DFT results

## Ba4MnGa2S6F4 [No. 64]
r²SCAN results
remark: without LO-TO splitting
highest-frequency Γ mode without LO–TO splitting: 396 cm^-1

## TiV2Ru [No. 216], pressure: 3 GPa
HSE results
remark: without LO-TO splitting
highest-frequency Γ mode without LO–TO splitting: 297 cm^-1

## MgScTi [No. 156]
GGA-PBEsol results
remark: without LO-TO splitting
highest-frequency Γ mode without LO–TO splitting: 251 cm^-1

## BaGa2O4 [Cc]
r²SCAN results
remark: without LO-TO splitting
highest-frequency Γ mode without LO–TO splitting: 742 cm^-1

## LiSc4Ru2 [No. 166]
GGA-PBEsol results
remark: without LO-TO splitting
highest-frequency Γ mode without LO–TO splitting: 403 cm^-1

## Li2CaGeSe4 [No. 121]
r²SCAN results
remark: without LO-TO splitting
highest-frequency Γ mode without LO–TO splitting: 363 cm^-1

## Mg3Y6Cu2Ni [No. 65], -1% (010) biaxial strain
r²SCAN results
remark: without LO-TO splitting
highest-frequency Γ mode without LO–TO splitting: 228 cm^-1

## AgAuCuSbTe4 [No. 16]
GGA-PBEsol results
remark: without LO-TO splitting
highest-frequency Γ mode without LO–TO splitting: 157 cm^-1

## Ca2ZrTiN4 [P2/m]
r²SCAN results
remark: has imaginary modes; without LO-TO splitting
highest-frequency Γ mode without LO–TO splitting: 664 cm^-1

## Na2CaSnBr6 [No. 146]
r²SCAN results
remark: without LO-TO splitting
highest-frequency Γ mode without LO–TO splitting: 188 cm^-1

## RbEu3F10 [No. 225]
r²SCAN results
remark: without LO-TO splitting
highest-frequency Γ mode without LO–TO splitting: 474 cm^-1

## CoPdNi2 [P4/mmm]
r²SCAN results
remark: without LO-TO splitting
highest-frequency Γ mode without LO–TO splitting: 264 cm^-1

## Ti2Rh [No. 139], -3% axial strain in the [001] direction
GGA-PBEsol results
remark: without LO-TO splitting
highest-frequency Γ mode without LO–TO splitting: 351 cm^-1

## cubic InN, -1.6% (001) biaxial strain
GFN1-xTB (tight binding) results
remark: without LO-TO splitting
highest-frequency Γ mode without LO–TO splitting: 432 cm^-1
observed: InN (F-43m): highest zone-centre phonon = 457 cm⁻¹ (film, Raman scattering)

## AgPtCu4 [No. 216]
PET-OMAD-S (machine-learned potential) results
remark: without LO-TO splitting
highest-frequency Γ mode without LO–TO splitting: 372 cm^-1

## LiZnAsO4 [I-4]
SevenNet-l3i5+D3(BJ) (machine-learned potential) results
remark: without LO-TO splitting
highest-frequency Γ mode without LO–TO splitting: 776 cm^-1